Calculated properties

compound; space group; system; experimental value; theory; remark; result
Sc₂AuN; Cmcm, #63; -; -; r²SCAN; -; "Bader partial charge averaged over Sc sites 1.68 e; Bader partial charge averaged over Au sites -1.39 e; Bader partial charge averaged over N sites -1.97 e"
NiAs-type MgTe; -; -; MgTe (P63mc): volume = 32.42 Å³/atom (diffraction); TPSS; -; volume per atom 26.6 Å³/atom
Ba2PdZn2; C2/m; -; -; r²SCAN; -; "ε″ (interband, 0.5 eV) 71; ε″ (interband, 0.75 eV) 44; ε″ (interband, 1 eV) 33; ε″ (interband, 1.25 eV) 23; ε″ (interband, 1.5 eV) 21; ε″ (interband, 2 eV) 10"
brookite TiO₂; Pbca, #61; -; band gap = 3.2 eV (brookite); GW (G₀W₀@r2SCAN); -; "theoretical minimum direct band gap 3.92 eV; spectral weight of the quasiparticle peak at the VBM 0.73; renormalisation factor Z at the conduction-band minimum 0.74"
OsSbSe; P2₁/c, #14; Cl at the Se position; -; r2SCAN with HSE06 band edges; -; FWHM at 300 K of the luminescence from hole capture by a centre of charge 0 0.25 eV
NbCoRuIn; F-43m; 99Ru Mössbauer spectrum; -; r²SCAN; -; "ruthenium isomer shift referenced to metallic ruthenium -0.24 mm/s; Ru quadrupole interaction eQV_zz -0.04 mm/s; main component Vzz of the EFG tensor at Ru -0.58 ×10²¹ V/m²; ηQ(Ru) 0.00"
PbPu2Cl8; C2/m; -; -; r2SCAN+rVV10; -; volume per atom 30.4 Å³/atom
VNbO₄; Cmm2, #35; -; -; HSE; doubtful; theoretical Eg 1.54 eV
Cs₄GeSe₄; P4₂/nmc, #137; -; -; r2SCAN+rVV10; -; "in-plane (ab) electron effective mass 0.96 m₀; me*[001] 1.0 m₀"
Mg2GeO4; Fd-3m; Mg vacancy, in the growth that favours it most; -; r2SCAN with HSE06 band edges; further charges may be stable; defect formation enthalpy with the Fermi energy at midgap 2.87 eV
Y2(CO3)3; I213; interstitial H, in the growth that favours it most; -; r2SCAN with HSE06 band edges; -; "E_form at the VBM (q = +1) -2.16 eV; E_form at the VBM (q = -1) 5.94 eV"
BN; F-43m; O on N's site next to a vacancy of N; -; r²SCAN; "O_N–v_N(-2) can rearrange into a lower defect; O_N–v_N(-2) has rearranged away from the named sites; O_N–v_N can rearrange into a lower defect; at or just beyond a band edge in HSE06"; (0/−2) transition level above the valence band 5.52 eV